DFT results

When hexagonal SrPd$_2$Zn$_3$ (space group No. 191) is calculated with r2SCAN+rVV10, harmonic, at constant volume, the harmonic heat capacity at 298 K by r2SCAN is 144.6 J/(mol K).
We ran r2SCAN, harmonic, at constant volume on orthorhombic NbNi$_2$Ir (space group No. 63) and found that its harmonic heat capacity at 298 K by r2SCAN is 93.2 J/(mol K).
We ran r2SCAN, harmonic, at constant volume on orthorhombic BaMg$_2$Si$_2$O$_7$ (space group No. 63) and found that its harmonic heat capacity at 298 K by r2SCAN is 204 J/(mol K).
We ran r2SCAN, harmonic, at constant volume on orthorhombic ZnAlON (space group No. 26) and found that its harmonic heat capacity at 298 K by r2SCAN is 69.6 J/(mol K).
When trigonal ScHf$_3$Zr$_2$CuTe$_2$ (space group No. 152) is calculated with r2SCAN+rVV10, harmonic, at constant volume, the harmonic heat capacity at 298 K by r2SCAN is 214.2 J/(mol K).
We ran r2SCAN, harmonic, at constant volume on monoclinic LiLu$_2$AgMg$_8$S$_{12}$ (space group No. 5) (element: Ag) and found that its harmonic heat capacity at 298 K by r2SCAN is 545 J/(mol K).
We ran r2SCAN+rVV10, harmonic, at constant volume on monoclinic Sr$_3$Ge$_2$O$_7$ (space group No. 14) and found that its harmonic heat capacity at 298 K by r2SCAN is 235 J/(mol K).
When hexagonal Zn$_3$Sc$_3$N$_5$ (space group No. 194) is calculated with r2SCAN, harmonic, at constant volume, the harmonic heat capacity at 298 K by r2SCAN is 216 J/(mol K).
We ran r2SCAN, harmonic, at constant volume on Ag2MgSiSeS3 (space group Cm) and found that its harmonic heat capacity at 298 K by r2SCAN is 178.4 J/(mol K).
When S (Fddd) is measured, the heat capacity is 22.7 J/(mol K) (298.15 K, evaluated compilation). When tetragonal S (space group No. 85) is calculated with r2SCAN+rVV10, harmonic, at constant volume, the harmonic heat capacity at 298 K by r2SCAN is 21.6 J/(mol K).
We ran r2SCAN+rVV10, harmonic, at constant volume on tetragonal Bi$_2$OSe$_2$ (space group No. 129) and found that its harmonic heat capacity at 298 K by r2SCAN is 117.5 J/(mol K).
When orthorhombic MgCN$_2$ (space group No. 63) is calculated with r2SCAN+rVV10, harmonic, at constant volume, the harmonic heat capacity at 298 K by r2SCAN is 63.6 J/(mol K).